{"compound": "monoclinic Ca2GaGe", "space_group": "#11", "method": "r2SCAN", "G [GPa]": 36.1, "modulus of elasticity [GPa]": 86.3, "transverse contraction ratio": 0.19, "ρ_calc [g cm⁻³]": 3.64, "bulk modulus [GPa]": 46.9, "AU": 0.19}
{"compound": "CsLuSc2Zr2N6", "space_group": "P63/mmc", "method": "r2SCAN", "G [GPa]": 95, "modulus of elasticity [GPa]": 237}
{"compound": "monoclinic Ba3Ag2In4", "space_group": "#12", "method": "r2SCAN", "G [GPa]": 17.8, "modulus of elasticity [GPa]": 45.0, "transverse contraction ratio": 0.26, "ρ_calc [g cm⁻³]": 6.30, "bulk modulus [GPa]": 29.6, "AU": 0.58}
{"compound": "tetragonal Sc4MgPd3", "space_group": "#123", "method": "r2SCAN", "G [GPa]": 35.3, "modulus of elasticity [GPa]": 94.3, "transverse contraction ratio": 0.34, "ρ_calc [g cm⁻³]": 5.79, "bulk modulus [GPa]": 96.2, "AU": 0.28}
{"compound": "rock-salt MgS", "space_group": "#225", "method": "r2SCAN", "G [GPa]": 58, "modulus of elasticity [GPa]": 139}
{"compound": "cubic MoFeSn", "space_group": "#216", "method": "r2SCAN", "G [GPa]": 63.8, "modulus of elasticity [GPa]": 172, "transverse contraction ratio": 0.35, "ρ_calc [g cm⁻³]": 9.00, "bulk modulus [GPa]": 188, "AU": 1.1}
{"compound": "cubic Ni7Rh", "space_group": "#225", "method": "r2SCAN", "G [GPa]": 107, "modulus of elasticity [GPa]": 275, "transverse contraction ratio": 0.29, "ρ_calc [g cm⁻³]": 9.64, "bulk modulus [GPa]": 220, "AU": 0.68}
{"compound": "monoclinic NiIn31Sn16Se16", "space_group": "#3", "method": "r2SCAN+rVV10", "G [GPa]": 17, "modulus of elasticity [GPa]": 45}
{"compound": "cubic NiAu7", "space_group": "#225", "method": "r2SCAN", "G [GPa]": 24, "modulus of elasticity [GPa]": 70}
{"compound": "monoclinic Mn2V3O8", "space_group": "#12", "method": "r2SCAN+U+rVV10", "G [GPa]": 49, "modulus of elasticity [GPa]": 134}
{"compound": "monoclinic YSnTe3", "space_group": "#12", "method": "r2SCAN+rVV10", "G [GPa]": 11.5, "modulus of elasticity [GPa]": 31.2, "transverse contraction ratio": 0.36, "ρ_calc [g cm⁻³]": 5.91, "bulk modulus [GPa]": 36.3, "AU": 7.5}
{"compound": "orthorhombic Rb2MgTe2", "space_group": "#72", "method": "r2SCAN", "G [GPa]": 7, "modulus of elasticity [GPa]": 19}
{"compound": "tetragonal Cu4SiP8", "space_group": "#88", "method": "r2SCAN", "G [GPa]": 61, "modulus of elasticity [GPa]": 150}
{"compound": "SrMn3O4", "space_group": "Cc", "method": "r2SCAN+U", "G [GPa]": 20, "modulus of elasticity [GPa]": 55}
{"compound": "orthorhombic HfO2", "space_group": "#61", "measured": "HfO2 (P21/c): shear modulus 109.2 GPa (powder, sonic resonance at room temperature); HfO2 (monoclinic, P21/c): Young's modulus 240 GPa (298 K)", "method": "r2SCAN", "G [GPa]": 105, "modulus of elasticity [GPa]": 270}
{"compound": "cubic NpMn2", "space_group": "#227", "method": "r2SCAN", "G [GPa]": 41.6, "modulus of elasticity [GPa]": 103, "transverse contraction ratio": 0.24, "ρ_calc [g cm⁻³]": 11.1, "bulk modulus [GPa]": 66.8, "AU": 0.20}
{"compound": "BaAg4Al6", "space_group": "P-6m2", "method": "r2SCAN", "G [GPa]": 37, "modulus of elasticity [GPa]": 96}
{"compound": "Ru5Pd2", "space_group": "R-3m", "method": "r2SCAN", "G [GPa]": 121, "modulus of elasticity [GPa]": 318}
{"compound": "cubic Cs2LiPO4", "space_group": "#216", "method": "r2SCAN", "G [GPa]": 24, "modulus of elasticity [GPa]": 62}
{"compound": "Sc4AsS4", "space_group": "I4/m", "method": "r2SCAN", "G [GPa]": 53.3, "modulus of elasticity [GPa]": 131, "transverse contraction ratio": 0.23, "ρ_calc [g cm⁻³]": 3.49, "bulk modulus [GPa]": 78.7, "AU": 0.44}
{"compound": "tetragonal HfRh6Sb", "space_group": "#123", "method": "r2SCAN", "G [GPa]": 110, "modulus of elasticity [GPa]": 286, "transverse contraction ratio": 0.29, "ρ_calc [g cm⁻³]": 12.6, "bulk modulus [GPa]": 233, "AU": 0.59}
{"compound": "monoclinic Be2Ge2AsP3", "space_group": "#5", "method": "r2SCAN", "G [GPa]": 67.7, "modulus of elasticity [GPa]": 161, "transverse contraction ratio": 0.19, "ρ_calc [g cm⁻³]": 3.81, "bulk modulus [GPa]": 87.3, "AU": 0.26}
{"compound": "monoclinic CaTeO4", "space_group": "#14", "method": "r2SCAN", "G [GPa]": 68.5, "modulus of elasticity [GPa]": 171, "transverse contraction ratio": 0.25, "ρ_calc [g cm⁻³]": 4.98, "bulk modulus [GPa]": 102, "AU": 3.7}
{"compound": "tetragonal RhSnRuO6", "space_group": "#102", "method": "r2SCAN", "G [GPa]": 101, "modulus of elasticity [GPa]": 266, "transverse contraction ratio": 0.32, "ρ_calc [g cm⁻³]": 7.00, "bulk modulus [GPa]": 237, "AU": 1.9}
{"compound": "CaLaNiFeO6", "space_group": "Pc", "method": "r2SCAN+U", "G [GPa]": 79.0, "modulus of elasticity [GPa]": 204, "transverse contraction ratio": 0.29, "ρ_calc [g cm⁻³]": 5.82, "bulk modulus [GPa]": 164, "AU": 0.04}
{"compound": "rhombohedral ZnGeAs2", "space_group": "#160", "measured": "ZnGeAs2 (chalcopyrite, I-42d): density 5.32 g/cm³", "method": "r2SCAN", "G [GPa]": 33.1, "modulus of elasticity [GPa]": 84.9, "transverse contraction ratio": 0.28, "ρ_calc [g cm⁻³]": 5.25, "bulk modulus [GPa]": 65.2, "AU": 0.55}
{"compound": "monoclinic ScPtAlSi", "space_group": "#12", "method": "r2SCAN", "G [GPa]": 74.1, "modulus of elasticity [GPa]": 190, "transverse contraction ratio": 0.28, "ρ_calc [g cm⁻³]": 7.49, "bulk modulus [GPa]": 142, "AU": 0.32}
{"compound": "rhombohedral YTh4N5", "space_group": "#166", "method": "r2SCAN", "G [GPa]": 94, "modulus of elasticity [GPa]": 240}
{"compound": "hexagonal Li3Zn2Sn4", "space_group": "#194", "method": "r2SCAN+rVV10", "G [GPa]": 31, "modulus of elasticity [GPa]": 76}
{"compound": "rhombohedral BaSr2(PO4)2", "space_group": "#166", "method": "r2SCAN", "G [GPa]": 44.5, "modulus of elasticity [GPa]": 115, "transverse contraction ratio": 0.29, "ρ_calc [g cm⁻³]": 4.81, "bulk modulus [GPa]": 90.7, "AU": 0.60}
{"compound": "cubic Y4Ir7Ge6", "space_group": "#229", "method": "r2SCAN", "G [GPa]": 104, "modulus of elasticity [GPa]": 260, "transverse contraction ratio": 0.25, "ρ_calc [g cm⁻³]": 12.1, "bulk modulus [GPa]": 171, "AU": 0.05}
{"compound": "orthorhombic Y2CoPtSi4", "space_group": "#38", "method": "r2SCAN", "G [GPa]": 56.1, "modulus of elasticity [GPa]": 148, "transverse contraction ratio": 0.32, "ρ_calc [g cm⁻³]": 6.63, "bulk modulus [GPa]": 133, "AU": 0.40}